Computed values

- hexagonal hafnium titanium sulfide (HfTiS<sub>2</sub>) in P-6m2, hexagonal: r2SCAN volume per atom 16.0 Å³/atom
- CuAu-ordered InGaP2 in P-4m2: PET-OMat-S (machine-learned potential) volume per atom 23.6 Å³/atom
- cubic B<sub>4</sub>P<sub>3</sub>N in P-43m, cubic: GFN1-xTB (tight binding) volume per atom 10.3 Å³/atom
- trigonal strontium gallium tin hydride (SrGaSnH) in P3m1, trigonal, +0.8% biaxial strain in the (0001) plane: PBE+D3(BJ) volume per atom 22.0 Å³/atom [experiment: unstrained SrGaSnH (P3m1): volume = 22.59 Å³/atom (diffraction)]
- tetragonal sodium lithium phosphide (NaLi<sub>5</sub>P<sub>2</sub>) in P4/mmm, tetragonal: LAK volume per atom 13.9 Å³/atom
- rock-salt zirconium nitride in Fm-3m, cubic: rev-vdW-DF2 volume per atom 12.0 Å³/atom [experiment: volume = 11.99 Å³/atom (diffraction)]
- α′-Ag<sub>3</sub>In: PBEsol volume per atom 17.7 Å³/atom [experiment: volume = 17.79 Å³/atom (diffraction)]
- Cs2FeO(PO4) in Ama2: r2SCAN+U volume per atom 19.8 Å³/atom
- rhombohedral sodium rhenium nitride (NaReN<sub>2</sub>) in R3m, rhombohedral: r2SCAN volume per atom 10.5 Å³/atom
- tetragonal intermetallic Ca<sub>2</sub>Pd in I4/mmm, tetragonal: r2SCAN+rVV10 volume per atom 27.9 Å³/atom
- trigonal intermetallic IrRhAg<sub>2</sub> in P3m1, trigonal: PBEsol volume per atom 15.1 Å³/atom
- triclinic silver fluoride (Ag<sub>3</sub>F<sub>8</sub>) in P-1, triclinic: HSE06 volume per atom 16.4 Å³/atom [experiment: Ag3F8 (P21/c): volume = 13.71 Å³/atom (diffraction)]
- wurtzite CdTe in P63mc: SCAN volume per atom 34.6 Å³/atom [experiment: CdTe (F-43m): volume = 34.01 Å³/atom (diffraction)]
- orthorhombic intermetallic LiPrPtSn in Pnnm, orthorhombic: r2SCAN volume per atom 22.4 Å³/atom
- w-boron nitride in P6<sub>3</sub>mc, hexagonal: PET-OMat-S (machine-learned potential) volume per atom 6.0 Å³/atom [experiment: BN (F-43m): volume = 5.91 Å³/atom (diffraction)]
- layered hexagonal MgMoN<sub>2</sub>, -1% biaxial strain in the (0001) plane: PET-MAD-S 1.6 (machine-learned potential) volume per atom 9.5 Å³/atom [experiment: unstrained MgMoN2 (P63/mmc): volume = 9.68 Å³/atom (298 K, diffraction)]
- tetragonal intermetallic Pt<sub>2</sub>CuAl in I-4m2, tetragonal: SevenNet-l3i5 (machine-learned potential) volume per atom 14.4 Å³/atom
- tetragonal tantalum titanium carbide (TaTiC<sub>2</sub>) in P4/mmm, tetragonal: PET-OMAD-S (machine-learned potential) volume per atom 10.4 Å³/atom
- tetragonal intermetallic Ti<sub>2</sub>AgAl in I4/mmm, tetragonal: PET-OMat-S (machine-learned potential) volume per atom 16.7 Å³/atom
- cubic sodium antimonide: r2SCAN+rVV10 volume per atom 25.6 Å³/atom [experiment: Na3Sb (P63/mmc): volume = 29.48 Å³/atom (diffraction)]
- rhombohedral ScTi<sub>4</sub>CN<sub>4</sub> in R-3m, rhombohedral: r2SCAN volume per atom 9.9 Å³/atom
- B2 NaCl in Pm-3m: r2SCAN0 volume per atom 20.6 Å³/atom [experiment: NaCl (Fm-3m): volume = 22.43 Å³/atom (diffraction)]
- double perovskite BYNO: PBE volume per atom 15.4 Å³/atom [experiment: volume = 14.99 Å³/atom (diffraction)]
- hexagonal intermetallic YCoNi<sub>4</sub> in P6/mmm, hexagonal: r2SCAN volume per atom 13.4 Å³/atom